{"compound": "LiBaGa2AlN4", "space_group": "I4/m", "method": "PBEsol, at the ground state's structure", "estimated depth of Ce³⁺'s 5d level below the conduction band [eV]": 0.64}
{"compound": "iridium dioxide", "space_group": "P42/mnm", "system": "at 600 kelvin", "method": "DFT (r2SCAN)", "median free path (heat carriers) [nm]": 78, "median speed (heat carriers) [km/s]": 3.5, "median lifetime (heat carriers) [ps]": 19}
{"compound": "TiRh3", "space_group": "Pm-3m", "method": "DFT-LDA", "density of states within about 0.4 eV of the Fermi level [states/eV per atom]": 0.873}
{"compound": "B2 caesium bromide", "method": "r²SCAN0", "remark": "without LO-TO splitting", "highest zone-center phonon [cm-1]": 70, "observed": "highest zone-centre phonon 76.39 cm⁻¹ (measured phonon dispersion)"}
{"compound": "BeHg3S4", "space_group": "P-43m", "method": "DFT-LDA", "electron effective mass [m_e]": 0.08}
{"compound": "Sr3Co(CN)3", "space_group": "P63/m", "system": "C monovacancy", "method": "r²SCAN with HSE06 band edges", "unpaired electrons (charge +1)": 1, "unpaired electrons (charge -1)": 1, "unpaired electrons (charge -2)": 0.00}
{"compound": "Sr2Ir2O7", "space_group": "Fd-3m", "method": "DFT (r2SCAN)", "mean Bader basin volume (Sr) [Å³]": 15.4, "mean Bader basin volume (Ir) [Å³]": 11.7, "mean Bader basin volume (O) [Å³]": 12.5}
{"compound": "CdScSbTe", "space_group": "R3m", "method": "PET-OMat-S (machine-learned potential)", "bulk modulus [GPa]": 37}
{"compound": "chalcopyrite-type BeSiP2", "system": "Si antisite on the Be site, optimal growth conditions for forming the defect", "method": "r²SCAN with HSE06 band edges", "remark": "further charges may be stable", "formation energy with Fermi level in mid gap [eV]": 0.44}
{"compound": "Co3PtNi2", "space_group": "C2/m", "system": "(1 1 0) face, slab thickness = 9.7 Å", "method": "HSE12s", "remark": "doubtful: it includes the strain energy of another functional's geometry", "surface energy [J/m2]": 1.79}
{"compound": "Ti4PtAg", "space_group": "P4/mmm", "method": "hybrid DFT (HSE06)", "lowest optical phonon at the zone centre (negative if imaginary) [cm⁻¹]": 86.54}
{"compound": "Au2(SeO3)2(SeO4)", "space_group": "Cmc21", "method": "r²SCAN with independent particles and HSE06's gap, at 589 nm", "birefringence at 589 nm, if that lies below the direct gap": 0.257, "refractive index at 589 nm, if that lies below the direct gap": 2.09}
{"compound": "Ca3SeS2", "space_group": "P-3m1", "system": "S vacancy", "method": "hybrid DFT (HSE06)", "remark": "further charges may be stable", "transition level above valence band (+2/+1) [eV]": 1.41, "transition level below conduction band (+2/+1) [eV]": 1.70, "transition level above valence band (+1/0) [eV]": 2.42, "transition level below conduction band (+1/0) [eV]": 0.69}
{"compound": "C14H24Br3CoN4", "space_group": "P-1", "method": "r²SCAN+rVV10", "elastic constant (C44) [GPa]": 10.6, "elastic constant (C55) [GPa]": 11.6, "elastic constant (C66) [GPa]": 4.4, "elastic constant (C14) [GPa]": 1.3, "elastic constant (C15) [GPa]": 8.5, "elastic constant (C16) [GPa]": 0.3}
{"compound": "CaMn6SiO12", "space_group": "I41/acd", "method": "r²SCAN+U", "electron density of states mass [m_e]": 3.2, "effective density of conduction states at 300 K [per cm³]": 1.5e+20, "distance to the next conduction band of its spin [eV]": 0.00, "distance to the conduction bottom of the other spin [eV]": 1.78, "hole mass [m_e]": 3.0, "hole density of states mass [m_e]": 2.3}
{"compound": "RhPtZn4", "space_group": "C2/m", "method": "DFT (r2SCAN)", "formation energy [eV/atom]": -0.43}
{"compound": "FeIr3", "space_group": "Imm2", "method": "DFT (r2SCAN)", "log moment slope with log volume": 0.57, "hydrostatic bulk modulus [GPa]": 311}
{"compound": "Ba4PBiO", "space_group": "I4mm", "system": "+1.5% shear strain between [100] and [001]", "method": "hybrid DFT (HSE06)", "lowest optical phonon at the zone centre (negative if imaginary) [cm⁻¹]": 32.49}
{"compound": "WCoNi2", "space_group": "Cmcm", "method": "DFT (r2SCAN)", "plasma frequency [eV]": 2.54, "rms Fermi velocity [×10⁵ m/s]": 2.68, "resistivity times mean free path [×10⁻¹⁶ Ω m²]": 23.1, "lowest plasma frequency [eV]": 2.04, "highest plasma frequency [eV]": 3.14, "resistivity times mean free path along best axis [×10⁻¹⁶ Ω m²]": 16.1}
{"compound": "Sc3Zn4Ge2", "space_group": "P-62m", "method": "DFT (r2SCAN)", "plasma frequency [eV]": 2.65, "rms Fermi velocity [×10⁵ m/s]": 3.46, "resistivity times mean free path [×10⁻¹⁶ Ω m²]": 25.8, "lowest plasma frequency [eV]": 2.59, "highest plasma frequency [eV]": 2.75, "resistivity times mean free path along best axis [×10⁻¹⁶ Ω m²]": 22.9}
{"compound": "BaCa3Si10O6N12", "space_group": "P1", "method": "DFT (r2SCAN)", "electron mass (at 24° from [1−10]) [m_e]": 0.56, "electron mass (along [110]) [m_e]": 0.79, "electron mass (normal to the ab plane) [m_e]": 5.7}
{"compound": "Rb2PbCd2Se4", "space_group": "C2/m", "method": "DFT-LDA", "volume [Å³/atom]": 28.8}
{"compound": "TiGeSi", "space_group": "Cmcm", "method": "DFT (r2SCAN)", "highest phonon energy [meV]": 47}
{"compound": "Pm2Cl3", "space_group": "C2/m", "method": "r²SCAN+rVV10", "remark": "4f levels left out", "energy above hull [meV/atom]": 0.0, "density [g/cm³]": 4.74}
{"compound": "BaYAuSeS2", "space_group": "Cmcm", "method": "r²SCAN+rVV10 shifted to the HSE06 gap", "calculated onset above band gap [eV]": 0.18, "onset of direct absorption at 10 per μm [eV]": 3.42, "direct absorption at 589 nm [per μm]": 0.00, "efficiency of an ideal solar cell 0.5 μm thick by direct absorption [%]": 11.5}
{"compound": "CaZnAsF", "space_group": "P4/nmm", "method": "DFT (PBEsol)", "bulk modulus [GPa]": 65}
{"compound": "Zn2VN3", "space_group": "Cmc21", "system": "vanadium monovacancy", "method": "r²SCAN with HSE06 band edges", "unpaired electrons (charge +3)": 0.00, "unpaired electrons (charge +1)": 0.00, "unpaired electrons (charge 0)": 1, "unpaired electrons (charge -1)": 0.00, "unpaired electrons (charge -3)": 0.00}
{"compound": "BaGeTeO6", "space_group": "P-6c2", "system": "neutral Te monovacancy, Te-rich", "method": "DFT (r2SCAN)", "change of net moment [μB]": 0.0}
{"compound": "LuPt5As", "space_group": "P4/mmm", "method": "LAK", "remark": "doubtful: it includes the strain energy of another functional's geometry", "formation energy [eV/atom]": -0.81}
{"compound": "Sr2B5O9(OH)·H2O", "space_group": "P1", "system": "Li substituting for Sr, crystallographic site 1a located at 0.0, 0.81, 0.48", "method": "DD-RSH-CAM", "remark": "further charges may be stable", "transition level above valence band (0/-1) [eV]": 3.28, "transition level below conduction band (0/-1) [eV]": 6.25}
{"compound": "Ca4CeN4", "space_group": "C2/m", "method": "hybrid DFT (HSE06)", "calculated band gap [eV]": 1.13}
{"compound": "calcium difluoride", "space_group": "Fm-3m", "system": "H interstitial defect", "method": "hybrid DFT (HSE06)", "remark": "shallow levels aren't counted", "highest stable charge [e]": 1, "lowest stable charge [e]": -1}